DFT (r2SCAN) gives intermetallic ZrIrAl (#189) (remark: metallic, and in good metals electrons carry most of the heat) a bulk/shear modulus ratio of 3.71, a longitudinal sound velocity of 4.93 km s⁻¹, a S-wave velocity V_S of 2.19 km s⁻¹, an average sound speed v_avg of 2.48 km s⁻¹, a Debye temperature T_D of 285 K and a minimum lattice thermal conductivity of 0.77 W/m·K.
DFT (r2SCAN) gives Ni3V2S8 (Pbam) a bulk/shear modulus ratio of 1.28, a longitudinal sound velocity of 4.60 km s⁻¹, a S-wave velocity V_S of 2.85 km s⁻¹, an average sound speed v_avg of 3.14 km s⁻¹, a Debye temperature T_D of 361 K and a minimum lattice thermal conductivity of 0.85 W/m·K.
DFT (r2SCAN) gives intermetallic V₂WPt₈ (#12) (remark: metallic, and in good metals electrons carry most of the heat) a bulk/shear modulus ratio of 2.33, a longitudinal sound velocity of 4.69 km s⁻¹, a S-wave velocity V_S of 2.45 km s⁻¹, an average sound speed v_avg of 2.74 km s⁻¹, a Debye temperature T_D of 331 K and a minimum lattice thermal conductivity of 0.88 W/m·K.
DFT (r2SCAN) predicts that yttrium monoxide (YO) (#70) (remark: metallic, and in good metals electrons carry most of the heat) has a bulk/shear modulus ratio of 1.97, a longitudinal sound velocity of 5.50 km s⁻¹, a S-wave velocity V_S of 3.03 km s⁻¹, an average sound speed v_avg of 3.38 km s⁻¹, a Debye temperature T_D of 369 K and a minimum lattice thermal conductivity of 0.87 W/m·K.
DFT (r2SCAN) predicts that intermetallic Au₈Ga (#71) (remark: metallic, and in good metals electrons carry most of the heat) has a bulk/shear modulus ratio of 14.0, a longitudinal sound velocity of 3.03 km s⁻¹, a S-wave velocity V_S of 0.77 km s⁻¹, an average sound speed v_avg of 0.88 km s⁻¹, a Debye temperature T_D of 101 K and a minimum lattice thermal conductivity of 0.38 W/m·K.
DFT (r2SCAN) predicts that scandium ruthenium boride (Sc₃RuB₇) (#63) (remark: metallic, and in good metals electrons carry most of the heat) has a bulk/shear modulus ratio of 1.10, a longitudinal sound velocity of 9.88 km s⁻¹, a S-wave velocity V_S of 6.34 km s⁻¹, an average sound speed v_avg of 6.96 km s⁻¹, a Debye temperature T_D of 957 K and a minimum lattice thermal conductivity of 2.7 W/m·K.
DFT (r2SCAN) gives iron cobalt aluminum silicide (FeCoAlSi) (#47) (remark: metallic, and in good metals electrons carry most of the heat) a bulk/shear modulus ratio of 1.46, a longitudinal sound velocity of 8.14 km s⁻¹, a S-wave velocity V_S of 4.88 km s⁻¹, an average sound speed v_avg of 5.39 km s⁻¹, a Debye temperature T_D of 730 K and a minimum lattice thermal conductivity of 2.1 W/m·K.
DFT (r2SCAN) gives Nb₂Fe₅GeB₂ (#127) (remark: metallic, and in good metals electrons carry most of the heat) a bulk/shear modulus ratio of 1.51, a longitudinal sound velocity of 6.64 km s⁻¹, a S-wave velocity V_S of 3.94 km s⁻¹, an average sound speed v_avg of 4.36 km s⁻¹, a Debye temperature T_D of 583 K and a minimum lattice thermal conductivity of 1.6 W/m·K.
DFT (r2SCAN) predicts that SrZnB2O5 (C2) has a bulk/shear modulus ratio of 2.21, a longitudinal sound velocity of 5.26 km s⁻¹, a S-wave velocity V_S of 2.79 km s⁻¹, an average sound speed v_avg of 3.12 km s⁻¹, a Debye temperature T_D of 408 K and a minimum lattice thermal conductivity of 1.2 W/m·K.
DFT (r2SCAN) predicts that BaTl3 (Cmcm) (remark: metallic, and in good metals electrons carry most of the heat) has a bulk/shear modulus ratio of 2.34, a longitudinal sound velocity of 2.25 km s⁻¹, a S-wave velocity V_S of 1.17 km s⁻¹, an average sound speed v_avg of 1.31 km s⁻¹, a Debye temperature T_D of 122 K and a minimum lattice thermal conductivity of 0.25 W/m·K.
DFT (r2SCAN) gives zirconium (Zr) (#166) (remark: metallic, and in good metals electrons carry most of the heat) a bulk/shear modulus ratio of 2.63, a longitudinal sound velocity of 4.66 km s⁻¹, a S-wave velocity V_S of 2.34 km s⁻¹, an average sound speed v_avg of 2.62 km s⁻¹, a Debye temperature T_D of 272 K and a minimum lattice thermal conductivity of 0.63 W/m·K. In experiments on Zr (P63/mmc), the longitudinal speed of sound is 4.648 km/s, the transverse speed of sound is 2.403 km/s (polycrystal, 298 K, ultrasonic), the mean speed of sound is 2.692 km/s (polycrystal, 298 K, Debye average of ultrasonic velocities) and the Debye temperature is 291 K (low-temperature value).
DFT (r2SCAN) predicts that intermetallic YPtAl₆ (#123) (remark: metallic, and in good metals electrons carry most of the heat) has a bulk/shear modulus ratio of 1.86, a longitudinal sound velocity of 5.87 km s⁻¹, a S-wave velocity V_S of 3.28 km s⁻¹, an average sound speed v_avg of 3.65 km s⁻¹, a Debye temperature T_D of 409 K and a minimum lattice thermal conductivity of 0.98 W/m·K.
r2SCAN+rVV10 predicts that barium indium selenide (BaIn₂Se₄) (#66) has a bulk/shear modulus ratio of 1.81, a longitudinal sound velocity of 3.18 km s⁻¹, a S-wave velocity V_S of 1.80 km s⁻¹, an average sound speed v_avg of 2.00 km s⁻¹, a Debye temperature T_D of 189 K and a minimum lattice thermal conductivity of 0.38 W/m·K.
r2SCAN+rVV10 gives thallium actinium sulfide (TlAcS₂) (#166) a bulk/shear modulus ratio of 2.05, a longitudinal sound velocity of 3.27 km s⁻¹, a S-wave velocity V_S of 1.78 km s⁻¹, an average sound speed v_avg of 1.98 km s⁻¹, a Debye temperature T_D of 188 K and a minimum lattice thermal conductivity of 0.39 W/m·K.
DFT (r2SCAN) predicts that magnesium palladium platinum boride (MgPd₂PtB) (#123) (remark: metallic, and in good metals electrons carry most of the heat) has a bulk/shear modulus ratio of 6.01, a longitudinal sound velocity of 4.45 km s⁻¹, a S-wave velocity V_S of 1.64 km s⁻¹, an average sound speed v_avg of 1.86 km s⁻¹, a Debye temperature T_D of 228 K and a minimum lattice thermal conductivity of 0.73 W/m·K.
DFT (r2SCAN) predicts that strontium iridium platinum silicide (Sr₂IrPt₃Si₄) (#115) (remark: metallic, and in good metals electrons carry most of the heat) has a bulk/shear modulus ratio of 2.11, a longitudinal sound velocity of 4.66 km s⁻¹, a S-wave velocity V_S of 2.51 km s⁻¹, an average sound speed v_avg of 2.81 km s⁻¹, a Debye temperature T_D of 319 K and a minimum lattice thermal conductivity of 0.79 W/m·K.
r2SCAN+rVV10 predicts that C11H11N5O4 (P-1) has a bulk/shear modulus ratio of 2.70, a longitudinal sound velocity of 3.87 km s⁻¹, a S-wave velocity V_S of 1.93 km s⁻¹, an average sound speed v_avg of 2.16 km s⁻¹, a Debye temperature T_D of 307 K and a minimum lattice thermal conductivity of 0.98 W/m·K.
DFT (r2SCAN) gives strontium manganese germanide (SrMn₆Ge₆) (#65) (remark: metallic, and in good metals electrons carry most of the heat) a bulk/shear modulus ratio of 1.57, a longitudinal sound velocity of 4.21 km s⁻¹, a S-wave velocity V_S of 2.47 km s⁻¹, an average sound speed v_avg of 2.73 km s⁻¹, a Debye temperature T_D of 317 K and a minimum lattice thermal conductivity of 0.77 W/m·K.
r2SCAN+rVV10 predicts that Y3AlTe6 (Cmc21) has a bulk/shear modulus ratio of 2.06, a longitudinal sound velocity of 3.71 km s⁻¹, a S-wave velocity V_S of 2.01 km s⁻¹, an average sound speed v_avg of 2.25 km s⁻¹, a Debye temperature T_D of 210 K and a minimum lattice thermal conductivity of 0.43 W/m·K.
r2SCAN+rVV10 predicts that strontium tin phosphide (Sr₇SnP₆) (#72) has a bulk/shear modulus ratio of 2.09, a longitudinal sound velocity of 4.44 km s⁻¹, a S-wave velocity V_S of 2.40 km s⁻¹, an average sound speed v_avg of 2.68 km s⁻¹, a Debye temperature T_D of 253 K and a minimum lattice thermal conductivity of 0.52 W/m·K.
r2SCAN+U predicts that Mg₂Mn(PO₄)₂ (#14) has a bulk/shear modulus ratio of 1.95, a longitudinal sound velocity of 6.57 km s⁻¹, a S-wave velocity V_S of 3.62 km s⁻¹, an average sound speed v_avg of 4.04 km s⁻¹, a Debye temperature T_D of 515 K and a minimum lattice thermal conductivity of 1.4 W/m·K.
DFT (r2SCAN) gives calcium gold germanide (Ca₂Au₃Ge) (#25) (remark: metallic, and in good metals electrons carry most of the heat) a bulk/shear modulus ratio of 2.49, a longitudinal sound velocity of 3.32 km s⁻¹, a S-wave velocity V_S of 1.70 km s⁻¹, an average sound speed v_avg of 1.90 km s⁻¹, a Debye temperature T_D of 202 K and a minimum lattice thermal conductivity of 0.48 W/m·K.
r2SCAN+U predicts that bismuth nickel iridium oxide (BiNiIrO₆) (#102) has a bulk/shear modulus ratio of 2.19, a longitudinal sound velocity of 5.59 km s⁻¹, a S-wave velocity V_S of 2.98 km s⁻¹, an average sound speed v_avg of 3.33 km s⁻¹, a Debye temperature T_D of 437 K and a minimum lattice thermal conductivity of 1.2 W/m·K.
DFT (r2SCAN) predicts that intermetallic ScZrPd₂ (#123) (remark: metallic, and in good metals electrons carry most of the heat) has a bulk/shear modulus ratio of 4.48, a longitudinal sound velocity of 4.60 km s⁻¹, a S-wave velocity V_S of 1.91 km s⁻¹, an average sound speed v_avg of 2.16 km s⁻¹, a Debye temperature T_D of 244 K and a minimum lattice thermal conductivity of 0.68 W/m·K.
DFT (r2SCAN) predicts that scandium palladium silicide (ScPd₂Si) (#63) (remark: metallic, and in good metals electrons carry most of the heat) has a bulk/shear modulus ratio of 2.47, a longitudinal sound velocity of 5.59 km s⁻¹, a S-wave velocity V_S of 2.87 km s⁻¹, an average sound speed v_avg of 3.21 km s⁻¹, a Debye temperature T_D of 380 K and a minimum lattice thermal conductivity of 1.0 W/m·K.
DFT (r2SCAN) gives intermetallic BaRhPtIn₂ (#129) (remark: metallic, and in good metals electrons carry most of the heat) a bulk/shear modulus ratio of 3.97, a longitudinal sound velocity of 3.46 km s⁻¹, a S-wave velocity V_S of 1.50 km s⁻¹, an average sound speed v_avg of 1.70 km s⁻¹, a Debye temperature T_D of 175 K and a minimum lattice thermal conductivity of 0.43 W/m·K.
r2SCAN+rVV10 predicts that BaAgAs (P63/mmc) has a bulk/shear modulus ratio of 1.55, a longitudinal sound velocity of 3.91 km s⁻¹, a S-wave velocity V_S of 2.30 km s⁻¹, an average sound speed v_avg of 2.55 km s⁻¹, a Debye temperature T_D of 252 K and a minimum lattice thermal conductivity of 0.52 W/m·K.
DFT (r2SCAN) predicts that intermetallic Ta₃VMn₂ (#123) (remark: metallic, and in good metals electrons carry most of the heat) has a bulk/shear modulus ratio of 2.01, a longitudinal sound velocity of 5.16 km s⁻¹, a S-wave velocity V_S of 2.82 km s⁻¹, an average sound speed v_avg of 3.14 km s⁻¹, a Debye temperature T_D of 382 K and a minimum lattice thermal conductivity of 1.0 W/m·K.
DFT (r2SCAN) predicts that Cu₂In₂SiS₆ (#9) has a bulk/shear modulus ratio of 1.71, a longitudinal sound velocity of 4.52 km s⁻¹, a S-wave velocity V_S of 2.59 km s⁻¹, an average sound speed v_avg of 2.88 km s⁻¹, a Debye temperature T_D of 311 K and a minimum lattice thermal conductivity of 0.71 W/m·K.
r2SCAN+U gives FeSn(BO3)2 (P-1) a bulk/shear modulus ratio of 2.47, a longitudinal sound velocity of 7.13 km s⁻¹, a S-wave velocity V_S of 3.66 km s⁻¹, an average sound speed v_avg of 4.10 km s⁻¹, a Debye temperature T_D of 568 K and a minimum lattice thermal conductivity of 1.7 W/m·K.
DFT (r2SCAN) gives Tb3WO6(BO3) (P63) a bulk/shear modulus ratio of 2.09, a longitudinal sound velocity of 5.33 km s⁻¹, a S-wave velocity V_S of 2.88 km s⁻¹, an average sound speed v_avg of 3.21 km s⁻¹, a Debye temperature T_D of 419 K and a minimum lattice thermal conductivity of 1.2 W/m·K.
DFT (r2SCAN) gives intermetallic Ti₇In₃ (#12) (remark: metallic, and in good metals electrons carry most of the heat) a bulk/shear modulus ratio of 2.17, a longitudinal sound velocity of 5.22 km s⁻¹, a S-wave velocity V_S of 2.79 km s⁻¹, an average sound speed v_avg of 3.11 km s⁻¹, a Debye temperature T_D of 350 K and a minimum lattice thermal conductivity of 0.86 W/m·K.